Within r²SCAN, Nb3Si2 in P4/mbm is found to have a cell volume per atom of 15.9 Å³ per atom. Within r²SCAN, Ba7In10 in R-3m is found to have a cell volume per atom of 35.5 Å³ per atom. Sc6Sn2N in Fm-3m was studied in r²SCAN, where its cell volume per atom equals 20.1 Å³ per atom. Within GGA-PBEsol, Sr4CdHgP2As2 in Pm is found to have a cell volume per atom of 28.8 Å³ per atom. Within DFT-LDA, orthorhombic MgInBr3 in Pnma is found to have a cell volume per atom of 26.6 Å³ per atom. Measurements on it find a volume of 28.69 Å³/atom (diffraction). rock-salt VC was studied in HISS, where its cell volume per atom equals 8.5 Å³ per atom. As measured, it has a volume of 9.14 Å³/atom (diffraction). Within PET-OMat-S (machine-learned potential), rhombohedral Mn4SSeTe2 in R3m is found to have a cell volume per atom of 27.6 Å³ per atom. Ca3Ag2Ga in P4/mmm was studied in HISS, where its cell volume per atom equals 26.1 Å³ per atom. Within r²SCAN+D3(BJ), trigonal Hf6In2N in P-3m1 is found to have a cell volume per atom of 19.2 Å³ per atom. rhombohedral Nb2V3Al in R-3m (+1.2% (11-20) biaxial strain) was studied in HSE12s, where its cell volume per atom equals 15.1 Å³ per atom. orthorhombic La4BiNSe2 in Cmcm was studied in r²SCAN+rVV10, where its cell volume per atom equals 29.0 Å³ per atom. Within r²SCAN+rVV10, trigonal NbWSe2Te2 in P3m1 is found to have a cell volume per atom of 23.9 Å³ per atom. Within r²SCAN, cubic ScCoPdIn in F-43m is found to have a cell volume per atom of 16.5 Å³ per atom. monoclinic Ba2YCoO5 in P21/c was studied in r²SCAN+U, where its cell volume per atom equals 16.6 Å³ per atom. triclinic Fe2O(SO4)2·8H2O in P-1 was studied in r²SCAN+U+rVV10, where its cell volume per atom equals 10.2 Å³ per atom. AlB3P3As in Cm was studied in GGA-PBEsol, where its cell volume per atom equals 14.2 Å³ per atom.